1. K$_2$Mo$_3$As$_3$ (P$\bar{6}$m2): PBEsol, quasi-harmonic to first order, at constant pressure, with the electrons' part, if any isobaric heat capacity C$_p$ at 300 K (PBEsol) 196.0 J/(mol K)
2. TaNbC2 (P4/mmm): GGA-PBEsol orientation-averaged linear thermal expansion coefficient α$_L$(300 K) 5.261 ×10⁻⁶ K⁻¹, Gruneisen gamma at 300 K 1.889, heat capacity C$_p$ at 300 K 74.36 J/(mol K), absolute entropy at 298.15 K 74.52 J/(mol K)
3. Mg2SeS (P4/mmm): GGA-PBEsol orientation-averaged linear thermal expansion coefficient α$_L$(300 K) 16.92 ×10⁻⁶ K⁻¹, Gruneisen gamma at 300 K 1.780, heat capacity C$_p$ at 300 K 94.92 J/(mol K), absolute entropy at 298.15 K 118.24 J/(mol K)
4. CaB2SnO6 (R-3): PET-OMAD-S (machine-learned potential) lowest optical-branch frequency at the BZ center (negative for an imaginary mode) 163.0 cm^-1, orientation-averaged linear thermal expansion coefficient α$_L$(300 K) 6.332 ×10⁻⁶ K⁻¹, Gruneisen gamma at 300 K 0.904, heat capacity C$_p$ at 300 K 162.1 J/(mol K), absolute entropy at 298.15 K 154.8 J/(mol K)
5. YRhB$_4$ (Cmmm): PBEsol, quasi-harmonic to first order, at constant pressure, with the electrons' part, if any isobaric heat capacity C$_p$ at 300 K (PBEsol) 103.2 J/(mol K)
6. Eu$_2$Cr$_5$O$_{10}$ (P$\bar{1}$): PET-OMat, harmonic, at constant volume, on a structure that the potential relaxed and DFT didn't constant-volume heat capacity C$_V$ at 298 K (MLIP, harmonic approximation) 325 J/(mol K)
7. BaNbO$_2$N (P4/nmm): a learned potential, harmonic, on a structure that the potential relaxed and DFT didn't ω$_{upper}$/ω$_{lower}$ of the lowest phonon gap (MLIP, 1 if none) 1.03, MLIP zero-point energy E$_{ZPE}$ 60.0 meV per atom, vibrational entropy at 298 K by a learned potential 113.0 J/(mol K)
8. KGaTeO$_5$ (P$\bar{1}$): PBEsol, quasi-harmonic to first order, at constant pressure isobaric heat capacity C$_p$ at 300 K (PBEsol) 155.2 J/(mol K)
9. hexagonal LiO: PET-OMAD-S (machine-learned potential) lowest optical-branch frequency at the BZ center (negative for an imaginary mode) 132.3 cm^-1, orientation-averaged linear thermal expansion coefficient α$_L$(300 K) 24.38 ×10⁻⁶ K⁻¹, CTE perpendicular to c at 300 K 28.43 ×10⁻⁶ K⁻¹, linear expansion coefficient α$_{∥c}$ at 300 K 16.27 ×10⁻⁶ K⁻¹, Gruneisen gamma at 300 K 1.464, heat capacity C$_p$ at 300 K 2.294 k_B per atom [experimental value: heat capacity 70.6 J/(mol K) for Li2O2 (298 K)]
10. Na$_2$AgVSe$_4$ (I$\bar{4}$2m), element: Na: a learned potential, harmonic, on a structure that the potential relaxed and DFT didn't ω$_{upper}$/ω$_{lower}$ of the lowest phonon gap (MLIP, 1 if none) 1.21, MLIP zero-point energy E$_{ZPE}$ 25.4 meV per atom, vibrational entropy at 298 K by a learned potential 332.0 J/(mol K), average vibrational frequency of Na from a machine-learning potential 118 cm^-1, √⟨u²⟩ per Cartesian direction for Na at T = 298 K (machine-learned force field) 0.229 Å
11. geversite (PtSb$_2$): GGA-PBEsol lowest optical-branch frequency at the BZ center (negative for an imaginary mode) 74.01 cm^-1, orientation-averaged linear thermal expansion coefficient α$_L$(300 K) 7.987 ×10⁻⁶ K⁻¹, Gruneisen gamma at 300 K 1.637, heat capacity C$_p$ at 300 K 72.96 J/(mol K), absolute entropy at 298.15 K 111.09 J/(mol K) [experimental value: heat capacity 68.6 J/(mol K) (298.15 K)]
12. K3Sb (P63/mmc): GGA-PBEsol lowest optical-branch frequency at the BZ center (negative for an imaginary mode) 36.95 cm^-1, orientation-averaged linear thermal expansion coefficient α$_L$(300 K) 30.15 ×10⁻⁶ K⁻¹, CTE perpendicular to c at 300 K 31.12 ×10⁻⁶ K⁻¹, linear expansion coefficient α$_{∥c}$ at 300 K 28.22 ×10⁻⁶ K⁻¹, Gruneisen gamma at 300 K 1.205, heat capacity C$_p$ at 300 K 101.44 J/(mol K)
13. CaPt$_4$Ge$_{12}$ (Im$\bar{3}$): a learned potential, quasi-harmonic to first order, at constant pressure, on a structure that the potential relaxed and DFT didn't constant-pressure heat capacity at 300 K from a machine-learning potential 410 J/(mol K)
14. Pd$_5$InP (P4/mmm): PBEsol, harmonic edge ratio ν$_{high}$/ν$_{low}$ of the lowest-frequency vibrational band gap calculated with PBEsol (1 if no gap opens) 1.27, phonon zero-point energy (ZPE) with the PBEsol functional 30.6 meV per atom, PBEsol vibrational entropy S$_{vib}$ at 298 K 238.0 J/(mol K), PBEsol harmonic phonon heat capacity C$_V$ at 298 K 164.5 J/(mol K)
15. wurtzite InSb (P6$_3$mc), wurtzite starting geometry: PET-OMAD-S (machine-learned potential) lowest optical-branch frequency at the BZ center (negative for an imaginary mode) 32.89 cm^-1, orientation-averaged linear thermal expansion coefficient α$_L$(300 K) -1.036 ×10⁻⁶ K⁻¹, CTE perpendicular to c at 300 K -2.957 ×10⁻⁶ K⁻¹, linear expansion coefficient α$_{∥c}$ at 300 K 2.806 ×10⁻⁶ K⁻¹, Gruneisen gamma at 300 K -0.120, heat capacity C$_p$ at 300 K 48.40 J/(mol K) [experimental value: InSb (F-43m): linear thermal expansion coefficient 5.04 10⁻⁶/K (300 K, handbook value), linear thermal expansion coefficient 5.37 10⁻⁶/K (295 K), Grüneisen parameter 0.56 (high-temperature value, thermal expansion), heat capacity 49.1 J/(mol K) (273.2 K); InSb (I, F-43m): linear thermal expansion coefficient 5.04 10⁻⁶/K (single crystal, 300 K)]
16. Rb2NaP (Cmcm), element: Na: PBEsol, harmonic edge ratio ν$_{high}$/ν$_{low}$ of the lowest-frequency vibrational band gap calculated with PBEsol (1 if no gap opens) 1.14, phonon zero-point energy (ZPE) with the PBEsol functional 18.8 meV per atom, PBEsol vibrational entropy S$_{vib}$ at 298 K 191.6 J/(mol K), PBEsol harmonic phonon heat capacity C$_V$ at 298 K 97.2 J/(mol K), phonon band centre of the Na sublattice (DFT-PBEsol) 146 cm^-1, single-axis r.m.s. vibration amplitude of sodium at 298 K calculated with the PBEsol functional 0.192 Å
17. SrAs$_2$O$_6$ (P$\bar{3}$1m): PET-OMAD-S (machine-learned potential) lowest optical-branch frequency at the BZ center (negative for an imaginary mode) 123.3 cm^-1, orientation-averaged linear thermal expansion coefficient α$_L$(300 K) 5.769 ×10⁻⁶ K⁻¹, Gruneisen gamma at 300 K 0.776, heat capacity C$_p$ at 300 K 162.27 J/(mol K), absolute entropy at 298.15 K 158.85 J/(mol K)
18. Al$_2$PAs (P3m1): PET-OMAD-S (machine-learned potential) absolute entropy at 298.15 K 100.68 J/(mol K)
19. α-ThSi2-type LaSi$_2$ (I4$_1$/amd): PET-MAD, quasi-harmonic to first order, at constant pressure (on a structure that the potential relaxed and DFT didn't) constant-pressure heat capacity at 300 K from a machine-learning potential 71.1 J/(mol K)
20. Ta2ZrC3 (I4/mmm): GGA-PBEsol lowest optical-branch frequency at the BZ center (negative for an imaginary mode) 137.9 cm^-1, orientation-averaged linear thermal expansion coefficient α$_L$(300 K) 5.879 ×10⁻⁶ K⁻¹, Gruneisen gamma at 300 K 2.001, heat capacity C$_p$ at 300 K 113.16 J/(mol K), absolute entropy at 298.15 K 120.42 J/(mol K)
21. In$_3$GaN$_4$ (P$\bar{4}$m2): PET-OMAD-S (machine-learned potential) lowest optical-branch frequency at the BZ center (negative for an imaginary mode) 87.56 cm^-1, orientation-averaged linear thermal expansion coefficient α$_L$(300 K) 4.350 ×10⁻⁶ K⁻¹, Gruneisen gamma at 300 K 0.823, heat capacity C$_p$ at 300 K 154.96 J/(mol K), absolute entropy at 298.15 K 173.44 J/(mol K)
22. CaCu$_3$Co$_4$O$_{12}$ (Im$\bar{3}$), element: Cu: PBEsol, harmonic, at constant volume PBEsol harmonic phonon heat capacity C$_V$ at 298 K 372 J/(mol K)
23. ZrP (P6$_3$/mmc): PET-OMAD, quasi-harmonic to first order, at constant pressure (on a structure that the potential relaxed and DFT didn't) constant-pressure heat capacity at 300 K from a machine-learning potential 44.6 J/(mol K)
24. L12 ScPt3 (Pm-3m): PET-OMAD-S (machine-learned potential) lowest optical-branch frequency at the BZ center (negative for an imaginary mode) 127.2 cm^-1, orientation-averaged linear thermal expansion coefficient α$_L$(300 K) 11.24 ×10⁻⁶ K⁻¹, Gruneisen gamma at 300 K 2.645, heat capacity C$_p$ at 300 K 97.72 J/(mol K), absolute entropy at 298.15 K 143.64 J/(mol K)